tetragonal Mg5Ag3 [I4/mcm], (321) surface plane by DFT (r2SCAN) → surface energy 0.9 J/m²
monoclinic ScSe2 [C2/m], absolute temperature 300 K by DFT (r2SCAN) → lattice thermal conductivity (κl) along [100] 2.8 W/(m K), κL,b 7.6 W/(m K), κL along c 6.7 W/(m K)
orthorhombic BaCu2O3 [Cmmm] by hybrid DFT (HSE06) → bulk modulus K 93 GPa
monoclinic Pb(VO)2(PO4)2 [P21/c] by r²SCAN+U → volume 13 Å³ per atom [experiment: volume 12.56 Å³/atom (diffraction)]
orthorhombic diniobium nitride [Pnnm] by DFT (r2SCAN) → R(450 nm) 49 %, R(550 nm) 52 %, R(633 nm) 52 %, R(650 nm) 52 %
triclinic Mn2VS4 [P-1] by HSE06+D3 → calculated lowest direct bandgap 1.13 eV, mass per unit volume 3.90 g/cm^3
CoInF6 [P-1] by r²SCAN+U → convex hull distance ΔE_hull 9 meV per atom, mass per unit volume 4.57 g/cm^3
monoclinic Tl2NpPuSe4 [P2/m] by r²SCAN+rVV10 → largest sphere-integrated spin magnetic moment 4.87 Bohr magnetons